First-principles data

According to r2SCAN, Ca1 La3 P2 Se2 (R3̄m) has a formation energy of -2.1 eV per atom.
According to HSE06@PBE, an isolated sheet of 1T-hafnium(IV) selenide (P3̄m1) (2-layer) has a calculated band gap of 1.2 eV. As measured, bulk HfSe2 (CdI2 type, P-3m1) has a band gap of 1.13 eV (indirect, optical absorption).
According to r2SCAN, aluminium antimonide has a bulk modulus of 56 GPa. In experiments on it, the bulk modulus is 57.3 GPa (4-coordinated).
At the r2SCAN level, In4 Sr1 (Imma) shows a width of the hyperbolic range of photon energy of 0.00 eV, a chroma C* of 2, a lightness L* of 90, a redness a* of 0.00, a yellowness b* of 2 and a least plasma energy over polarisations of 4.05 eV.
At the HSE06 level, Al1 Ba1 La1 O6 Ti1 (F4̄3m) shows a calculated band gap of 4.4 eV.
At the PBEsol level, defect chalcopyrite mercury gallium telluride shows an elastic constant C33 of 47.69 GPa, an elastic constant C44 of 25.39 GPa, a Poisson's ratio (Hill average) of 0.260, a longitudinal speed of sound in a polycrystal of 2.909 km/s, a transverse speed of sound in a polycrystal of 1.657 km/s and an elastic Debye temperature of 174.0 K.
At the PBE+D3(BJ) level, a sheet of CoO2 (two layers, turned 180°, O over Co) shows a density of states within about 0.2 eV of the Fermi level of 0.753 states/eV per atom, a spin polarisation near the Fermi level of -76.63 %, a largest spin moment on one atom of 0.744 μB and a binding energy of the two layers of 0.291 J/m².
According to LDA, the (10-10) surface of hcp Y (P63/mmc) (12.5 Å film) has a work function of 3.4 eV. When Y (hcp, P63/mmc) is measured, the work function is 3.1 eV (polycrystal).
According to optB86b-vdW, Pt2SeI2 (I-4m2) has a density of 8.53 g/cm³.
According to PBEsol, 3R-LaCuO₂ (4 GPa) (remark: without LO-TO splitting) has a highest zone-center phonon frequency of 673 cm⁻¹. As measured, LaCuO2 (3-layer polytype, R-3m) at ambient pressure has a highest zone-centre phonon of 652 cm⁻¹ (powder, Raman).
At the r2SCAN+U+rVV10 level, Cr2O3 (R-3c) shows a net magnetic moment of 0.0 μB per atom.
At the PET-MAD-S 1.6+D3(BJ) (machine-learned potential) level, an isolated sheet of tungsten(IV) selenide (bilayer, one layer rotated by 180°, Se directly above Se) shows a binding energy of the two layers of 0.305 J/m².